First-principles data

Calculations on MgAl2Se2S2 (space group R-3m) with r2SCAN yield a ΔH$_f$ of -1.3 eV atom⁻¹.

Calculations on a free-standing 2D crystal of ClIPb (space group P3m1, no. 156) (3 layers) with r2SCAN+rVV10 yield an energy of cleavage of 0.2 J/m^2.

Calculations on K$_2$MgS$_4$U (space group P2/m, no. 10) with HSE06 yield a calculated E$_{gap}$ of 2.4 eV.

Calculations on AlAuSr (space group P2$_1$3, no. 198) with r2SCAN yield an electronic density of states at the Fermi level N(E$_F$) of 0.25 per eV per atom.

Calculations on tin dissolved at low concentration in L12 AlCu$_3$ with r2SCAN (remark: it replaces Al) yield a solution energy referenced to the solute chemical potential at saturation of 0.61 eV and a volume change of the host lattice of 7.8 Å³ per solute atom.

Calculations on CrPt$_3$Si$_4$Y$_2$ (space group P$\bar{4}$m2, no. 115) with r2SCAN yield a ⟨q$_{Bader}$⟩(Y) of 1.80 e, a ⟨q$_{Bader}$⟩(Cr) of 0.63 e, a ⟨q$_{Bader}$⟩(Pt) of -2.17 e and a ⟨q$_{Bader}$⟩(Si) of 0.57 e.

Calculations on Ga$_8$Pd$_2$Pt$_3$ (space group Cmmm, no. 65) with r2SCAN yield a nearest-neighbour Pd–Ga distance of 2.50 Å and a nearest-neighbour Pt–Ga distance of 2.60 Å.

Calculations on CsF$_6$LiTh (space group P312, no. 149) with r2SCAN yield an electron effective mass m* of 0.72 m0.

Calculations on monoclinic RhPtSe4 (space group P2/m, #10) with r2SCAN+rVV10 (remark: metallic, and in good metals electrons carry most of the heat) yield a bulk-to-shear modulus ratio of 1.99, a longitudinal elastic wave velocity (v$_l$) of 3.65 km/s, a transverse speed of sound of 2.00 km/s, a mean sound velocity v$_m$ of 2.23 km/s, a Debye temperature T$_D$ of 245 K and a minimum lattice contribution to the thermal conductivity of 0.58 W m-1 K-1.

With r2SCAN, we obtain for hexagonal AlCrKH6 (space group P-6m2, #187) an average spin moment m$_s$ per Cr site including the moments it induces of 2 μ_B.

Calculations on O$_4$SnV (space group I4$_1$md, no. 109) with HSE03 yield a maximum spin magnetic moment on a single atom of 0.893 μ_B.

With r2SCAN, we obtain for rock salt NTm (at 600 K) an upper cut-off frequency enclosing 50% of the integrated spectral thermal conductivity κ(ω) for 100 nm grains of 128 cm-1 and an upper cut-off frequency enclosing 90% of the integrated spectral thermal conductivity κ(ω) for 100 nm grains of 370 cm-1.

With r2SCAN+rVV10, we obtain for Cs3Bi2 (space group C2/c) an elastic modulus c$_{46}$ of -0.8 GPa.

With PBEsol, we obtain for Au$_2$C (space group P6$_3$/mmc, no. 194) a frequency of the lowest Γ-point optical mode (negative values denote imaginary frequencies) of -34.73 cm-1.

With an independent-particle absorption spectrum (r2SCAN, shifted to HSE06's gap), we obtain for CuCdAlTe3 (space group Cc) a calculated absorption onset offset E$_{onset}$ − E$_g$ of 0.13 eV, a birefringence at a wavelength of 589 nm of 0.128 and a refractive index at 589 nm of 3.19.

With r2SCAN+U, we obtain for O$_{24}$P$_6$TeV$_5$ (space group P1, no. 1) a logarithmic volume derivative of the magnetic moment of 0.19 and a bulk modulus −V(∂P/∂V) of 116 GPa.

With PBEsol, we obtain for Ga$_2$NbO$_8$Ta (space group Cm, no. 8) (remark: doubtful) an electron effective mass m* of 1.75 m0.

With r2SCAN+SOC, we obtain for n-type conduction in Ba$_3$OSi (space group Imma, no. 74) (remark: The undoped crystal's own electrons and holes change the coefficient by 10 μV/K or more up to 10¹⁸ per cm³ at 300 K, up to 10¹⁹ at 600 K and up to 10²⁰ at 900 K, and the second set's often at heavier doping and lower temperature too. Those values hang on the gap, and on giving electrons and holes the same relaxation time. r2SCAN usually makes a gap too narrow. HSE06 gives these bands a gap of 0.34 eV) a thermoelectric power at 600 K and a carrier density of 1e+18 cm⁻³ of -36 uV/K, a thermoelectric power at 600 K and a carrier density of 1e+19 cm⁻³ of -238 uV/K, a thermoelectric power at 600 K and a carrier density of 1e+20 cm⁻³ of -172 uV/K and a thermoelectric power at 600 K and a carrier density of 1e+21 cm⁻³ of -66 uV/K.

Calculations on O$_4$Sn$_3$Zn (space group Amm2, no. 38) (-1% biaxial strain in the (001) plane) with LDA yield a calculated E$_{gap}$ of 0.6 eV.

With r2SCAN+rVV10, we obtain for AgIn6Bi2 (space group P21/c) a 4d-projected electron count per Ag site in the occupied bands of 9.8, an Ag 4d-band center vs. E$_F$ (occupied states) of -5.25 eV, a 5s-projected electron count per In site in the occupied bands of 1.4, an In 5s-band center vs. E$_F$ (occupied states) of -4.67 eV, a 5p-projected electron count per In site in the occupied bands of 1.7 and an In 5p-band center vs. E$_F$ (occupied states) of -3.56 eV.

With r2SCAN, we obtain for Mn$_5$PdS$_8$ (space group F$\bar{4}$3m, no. 216) a μ_Pd of -0.55 μ_B.

Calculations on MgO$_4$W (space group C2/c, no. 15) (at 300 K) with r2SCAN+rVV10 yield a frequency at which the normalised accumulated lattice thermal conductivity reaches 50% of 59 cm-1 and a frequency at which the normalised accumulated lattice thermal conductivity reaches 90% of 285 cm-1.

Calculations on KNa2SbCl6 (space group R3) with r2SCAN+rVV10 yield an elastic modulus c$_{15}$ of 1.2 GPa.

With optB88-vdW+U, we obtain for Ba5Cr5O14 (space group P-3m1) (remark: not the ground state) a maximum spin magnetic moment on a single atom of 2.804 μ_B. Experimentally, it has an ordered moment of 1.4 μB (5-layer polytype, for Cr, 5 K, neutron powder diffraction).

With r2SCAN+SOC, we obtain for Ga2SiS (space group I-42d) a Seebeck coefficient along a at zero doping and T = 900 K of -316 uV/K and an intrinsic c-axis thermopower at 900 K of -434 uV/K.

With HSE06, we obtain for BaO$_7$Te$_3$ (space group P2$_1$/c, no. 14) an electronic dielectric constant of 3.93, an index of refraction (n) of 1.98, a birefringence of 0.179, a R (below E$_g$) of 0.108 and a high-frequency polarizability α$_∞$ of 21.6 Å³ per formula unit.

With r2SCAN, we obtain for double perovskite Ba$_2$CaO$_6$W (space group Fm$\bar{3}$m, no. 225) (remark: without LO-TO splitting) a maximum zone-center phonon frequency (no LO-TO splitting) of 844 cm-1. In experiments on it, the highest zone-centre phonon is 838 cm⁻¹ (powder, Raman).

Calculations on BaPbLa2Ni2Ru2O12 (space group R-3) with r2SCAN yield a volumetric mass density of 7.63 g/cm^3, a decomposition energy ΔE$_d$ (compound minus competing phases) of 12 meV atom⁻¹ and an atomization energy per atom of 5.52 eV atom⁻¹.

With r2SCAN, we obtain for F$_2$Ga$_2$GeO$_4$ (space group Pnma, no. 62) (at 600 K) a phononic part of the thermal conductivity of 5.8 W m-1 K-1, a phonon thermal conductivity of the isotopically pure crystal of 5.9 W m-1 K-1, a lattice thermal conductivity κ$_L$ for 100 nm grains of 4.0 W m-1 K-1, a thermal diffusivity α (lattice only) of 1.7 mm²/s, an isochoric heat capacity per unit volume of 3.47 MJ/(m³ K) and a heat-capacity-weighted mean anharmonic linewidth relative to frequency (%) of 3.0.

With r2SCAN+U, we obtain for Cr$_3$MgO$_{24}$S$_6$ (space group R3, no. 146) a nearest-neighbour S–O distance of 1.44 Å, a nearest-neighbour Cr–O distance of 1.93 Å and a nearest-neighbour Mg–O distance of 2.04 Å.

Calculations on the (10-10) surface of NaCaAlF6 (space group P321) (ending in F over F, F and NaCaAl, from the bulk band edges) with r2SCAN yield a surface IP of 9.8 eV.

With HSE06, we obtain for TaTi3C2N2 (space group P3m1) an electronic DOS in a window of about ±0.2 eV centered on the Fermi energy of 0.225 states/eV per atom.